Pb on Bi's site in La4Bi2O9 in P1 (site 1a at 0.62 0.08 0.32) was studied in r²SCAN with HSE06 band edges (remark: further charges may be stable), where its transition level above valence band (0/-1) equals 0.98 eV and its transition level below conduction band (0/-1) equals 2.62 eV.
In experiments on BiTeCl (P63mc), the band gap is 0.77 eV (an absorption edge that doping may raise slightly, at 5 K, by infrared transmission, on thin flakes). Within TASK, bismuth tellurochloride (BiTeCl) in P63mc, No. 186 (on the r2SCAN+rVV10 structure) is found to have a theoretical band gap of 2.18 eV.
Within HSE06 hybrid DFT, Cs2LiInF6 in P-3m1, No. 164 is found to have a lattice constant a of 6.405 Å, a lattice constant c of 5.388 Å, a density of 4.351 g/cm³, a mean distance to the nearest neighbour of 2.297 Å, a shortest distance from Cs to its first shell of neighbours of 3.188 Å and a longest distance from Cs to its first shell of neighbours of 3.228 Å.
Within MS-B86bl, CuBi2F8 in C2/m, No. 12 is found to have a net magnetic moment of 0.09 μB/atom.
Within HSE06 hybrid DFT, TiSe in P21/m is found to have a theoretical band gap of 0.00 eV.
Within r2SCAN meta-GGA, ScAgAu2Zn2 in P-3m1 is found to have a theoretical band gap of 0.00 eV.
Within r²SCAN+rVV10, P-4m2 InGaSb2 (100) [zincblende (110)] covered by Cmcm ZrGe2 (010) is found to have a shortest distance across of 2.60 Å and an interface dipole of -0.818 eV.
Within DFT (PBEsol), ordered Hf0.5Ti0.5PdW in Imm2, No. 44 (+2.25% uniaxial strain along [010]) is found to have a lowest optical phonon at the zone centre (negative if imaginary) of -41.71 cm⁻¹.
Within HSE06 hybrid DFT, TmBi2O4Br (102) in P4/mmm, No. 123 (terminated by O over O and Bi, from the bulk band edges) (remark: 4f levels left out) is found to have a surface ionization energy of 6.31 eV.
KSr2PuO6 in P21/c, No. 14 was studied in r²SCAN+U, where its volume equals 16.3 Å³/atom.
Within r2SCAN meta-GGA, Nb2Rh2AlSb in I-42d, No. 122 (on the lattice of Nb2Rh2InSb) is found to have a shear modulus (Hill average) of 67.64 GPa, a Young's modulus (Hill average) of 174.7 GPa, an elastic constant C11 of 220.7 GPa, an elastic constant C12 of 101.7 GPa and an elastic constant C13 of 99.27 GPa.
Within r²SCAN with spin–orbit coupling, Rb2TeSe2 in Cmc21 (remark: The undoped crystal's own electrons and holes change the coefficient by 10 μV/K or more up to 10¹⁹ per cm³ at 900 K, and the second set's often at heavier doping and lower temperature too. Those values hang on the gap, and on giving electrons and holes the same relaxation time. r2SCAN usually makes a gap too narrow. HSE06 gives these bands a gap of 1.41 eV) is found to have a undoped conductivity over relaxation time (a, 600 K) of 0.0014 ×10¹⁸ per Ω m s, a undoped conductivity over relaxation time (a, 900 K) of 0.056 ×10¹⁸ per Ω m s, a undoped conductivity over relaxation time (b, 600 K) of 0.00013 ×10¹⁸ per Ω m s, a undoped conductivity over relaxation time (b, 900 K) of 0.0043 ×10¹⁸ per Ω m s, a undoped conductivity over relaxation time (c, 600 K) of 0.00090 ×10¹⁸ per Ω m s and a undoped conductivity over relaxation time (c, 900 K) of 0.038 ×10¹⁸ per Ω m s.